Simulation summary

crystal, space group, case, experiment, functional, result
orthorhombic SrCaPb, Pnma, "[010], [001] shear strain component = +1.2%", -, r2SCAN, average nearest-neighbour interatomic distance 3.303 Å; smallest first-neighbour distance of strontium 3.488 Å; longest Sr–neighbour distance in the first coordination sphere 4.007 Å
Al0.5Ga0.5As/GaAs(001) heterojunction with an interfacial S_As defect, -, incorporated dose: 0.78x10^14 at/cm2, -, r2SCAN, ΔE_seg (GaAs bulk → interface) -0.16 eV; ΔE_seg (Al0.5Ga0.5As bulk → interface) 0.01 eV
trigonal PdCuSb2, P-3m1, -, -, HSE06, calculated band gap E_g 0.0 eV
monoclinic NiPdAs4, P21/c, -, -, r2SCAN, Ni 3d projected DOS at the Fermi level (states/eV per Ni atom) 0.18; Pd 4d projected DOS at the Fermi level (states/eV per Pd atom) 0.069; As 4s projected DOS at the Fermi level (states/eV per As atom) 0.020; As 4p projected DOS at the Fermi level (states/eV per As atom) 0.21
Fe4Rh5Pd2, C2/m, -, -, r2SCAN, net magnetization 1.7 Bohr magnetons per atom
KBN2H6, P21, electrons, -, r2SCAN+SOC, peak relaxation-time-normalized power factor at 300 K 11 ×10¹⁰ W/(m K² s); peak relaxation-time-normalized power factor at 600 K 26 ×10¹⁰ W/(m K² s); peak relaxation-time-normalized power factor at 900 K 39 ×10¹⁰ W/(m K² s)
beta-gallium monoselenide, -, starting from the P63/mmc structure, "GaSe (P-6m2): formation enthalpy -159 kJ/mol, or -0.824 eV/atom (298 K)", SCAN+rVV10, formation energy per atom -0.6 eV/atom
Fm-3m Th(100) on I4/mmm Sr4P2O(001), -, -, -, r2SCAN+rVV10, d_min (film–substrate) 3.03 Å; potential step due to the interface dipole 1.58 eV